| crystal | space group | case | method | remark | result | experiment |
|---|---|---|---|---|---|---|
| C₄H₆N₄O₃S₂ | P-1, no. 2 | at 3 GPa | HSE06+BSE | - | binding energy of the lowest direct exciton 1.520 eV; energy of the lowest bright exciton 3.534 eV; refractive index at 589 nm with excitons 1.960 | - |
| NaClF | I4/mmm, no. 139 | under biaxial strain of +1.6% in the (110) plane | HSE06+BSE | - | binding energy of the lowest direct exciton 3.045 eV | - |
| SrV2O6 | C2/m | - | HSE06+BSE | - | binding energy of the lowest direct exciton 2.075 eV; energy of the lowest bright exciton 2.859 eV | - |
| Li₂GaO₂F | P-3m1, no. 164 | - | HSE06+BSE | - | binding energy of the lowest direct exciton 0.771 eV; refractive index at 589 nm with excitons 1.816 | - |
| scheelite-type barium tungstate | - | at 4.5 GPa | HSE06+BSE | - | binding energy of the lowest direct exciton 1.872 eV; energy of the lowest bright exciton 4.800 eV; refractive index at 589 nm with excitons 1.976 | BaWO4 (I41/a) at ambient pressure: refractive index = 1.84 |
| lutetium tantalate | Cmc2₁, no. 36 | uniaxially strained by +3% along [001] | HSE06+BSE | doubtful | binding energy of the lowest direct exciton 0.482 eV; energy of the lowest bright exciton 4.860 eV; refractive index at 589 nm with excitons 2.194 | - |
| alpha-silver aluminate | - | - | HSE06+BSE | - | binding energy of the lowest direct exciton 0.414 eV; energy of the lowest bright exciton 3.911 eV; refractive index at 589 nm with excitons 2.471 | - |
| LiAs₃O₈ | C2/m, no. 12 | under biaxial strain of +3% in the (001) plane | G0W0+BSE | - | binding energy of the lowest direct exciton 0.613 eV; energy of the lowest bright exciton 3.504 eV; refractive index at 589 nm with excitons 1.851 | - |
| Sc₂SiGeO₇ | Cm, no. 8 | ε_biax = -2.25% in the (001) plane, all other strains zero | HSE06+BSE | - | binding energy of the lowest direct exciton 1.140 eV; energy of the lowest bright exciton 5.790 eV; refractive index at 589 nm with excitons 1.911 | - |
| yavapaiite-type SrGeP₂O₈ | C2/m, no. 12 | - | HSE06+BSE | - | binding energy of the lowest direct exciton 1.413 eV; energy of the lowest bright exciton 5.789 eV; refractive index at 589 nm with excitons 1.716 | - |
| BeO | Pm-3n | - | HSE06+BSE | - | binding energy of the lowest direct exciton 0.725 eV; energy of the lowest bright exciton 6.290 eV; refractive index at 589 nm with excitons 1.663 | BeO (hexagonal, P63mc): refractive index = 1.719 (293 K); BeO (wurtzite, P63mc): exciton binding energy = 175 meV |
| fcc Rn | - | - | HSE06+BSE | - | binding energy of the lowest direct exciton 1.145 eV; energy of the lowest bright exciton 4.926 eV; refractive index at 589 nm with excitons 1.717 | - |
| yttrium fluorosulfide | Pnma, no. 62 | under biaxial strain of -1% in the (001) plane | HSE06+BSE | - | binding energy of the lowest direct exciton 0.702 eV; energy of the lowest bright exciton 3.752 eV; refractive index at 589 nm with excitons 2.338 | - |
| C6H16Ga2Cl4N2 | P-1 | on the lattice of C6H16Al2Cl4N2 | HSE06+BSE | - | binding energy of the lowest direct exciton 1.860 eV; energy of the lowest bright exciton 4.918 eV; refractive index at 589 nm with excitons 1.744 | - |
| calcium fluoride | P6₃/mmc, no. 194 | at 12 GPa | HSE06+BSE | - | binding energy of the lowest direct exciton 1.064 eV; energy of the lowest bright exciton 7.764 eV; refractive index at 589 nm with excitons 1.647 | CaF2 (Fm-3m) at ambient pressure: exciton binding energy = 1 eV (single crystal, from exciton peak to conduction band bottom, spectra accuracy about 0.6 eV, X-ray emission/quantum yield spectra); CaF2 (fluorite, Fm-3m) at ambient pressure: refractive index = 1.42 (polycrystal, at 2000 nm) |
| bismuth trifluoride | P6₃/mmc, no. 194 | - | HSE06+BSE | - | binding energy of the lowest direct exciton 0.780 eV; energy of the lowest bright exciton 6.025 eV; onset of strong absorption (10 per μm) 5.800 eV; reflectance at 589 nm 12.11 %; refractive index at 589 nm 2.067 | BiF3 (phase not stated): refractive index = 1.64 (at 10000 nm) |